DFT results

Compound, Symmetry, Case, Theory, Remark, Calculated energy band gap [eV], measured
InSn3Bi, "P21/m, no. 11", "(001) face, 8.7 Å film", HSE06, -, 0.0, -
HgCd2S2Se, "R3m, no. 160", on the lattice of HgZn2S2Se, vdW-DF-cx, -, 0.4, -
CaLu3Se4, "Cmmm, no. 65", -, HSE06, -, 0.0, -
Ba2InO3Cl, "P4/nmm, no. 129", "(100) face, 10.5 Å film", HSE06, -, 2.9, -
orthorhombic SiP, Cmc21, -, rev-vdW-DF2, -, 1.1, band gap = 1.71 eV
Sc3OsZn2, "Cmmm, no. 65", -, r2SCAN, -, 0.0, -
LaPt2O4, "I41/a, no. 88", -, HSE06, -, 0.0, -
BaMnTeO6, "P312, no. 149", -, HSE06, -, 4.2, -
Zr2FeIn3, "P63/mmc, no. 194", -, LDA+SOC, not the ground state, 0.0, -
CoRhIr2, "I4/mmm, no. 139", -, HSE06, -, 0.0, -
K4CdCl6, "R-3c, no. 167", -, r²SCAN+rVV10, -, 4.7, -
2H-MoTe2, P63/mmc, -, HSE06, -, 1.2, "band gap = 1.0 eV (2H, indirect, bulk)"
ordered ZnSe0.5Te0.5, "Cm, no. 8", -, HSE06, -, 1.5, "ZnSe0.5Te0.5 (alloy, F-43m): band gap = 2.12 eV"
Mg6NiCoO8, "P4/mmm, no. 123", -, r²SCAN+U, -, 3.4, -
Na2GeO3, "Cmc21, no. 36", -, r²SCAN+rVV10, -, 3.8, -
Pb2(VO)3(SeO3)5, "Pnma, no. 62", on the r2SCAN+U structure, HISS, -, 5.0, Pb2(VO)3(SeO3)5 (orthorhombic): band gap = 3.14 eV
Cs4CdZnPb2, C2/m, -, HSE06, -, 0.6, -
TaRuRhCu, "Pmmm, no. 47", -, HISS, -, 0.0, -
SrHoInBr6, "P-31c, no. 163", -, HSE06, 4f levels left out, 3.9, -
BiSbSeBr, "R-3m, no. 166", -, HSE06, -, 0.5, -
Mg4Sc5Ni, "P4/mmm, no. 123", -, OFR2, -, 0.0, -
C16H36Ag2N8O8, P-1, -, HSE06, -, 5.0, -
Sr2LaAlGe2O9, P3m1, -, r2SCAN, -, 2.7, -
Na2SrThSe4, "P2/m, no. 10", -, HSE06, -, 2.7, -
B3 AlSb, -, on the r2SCAN+rVV10 structure, PBEsol-1/2, -, 2.3, band gap = 1.6 eV (300 K)
Fe3Rh4Al, "P4/mmm, no. 123", -, r2SCAN, -, 0.0, -
WC-type VC, -, -, HISS, -, 0.0, "VC (NaCl type, Fm-3m): band gap = 0 eV (a metal, no gap)"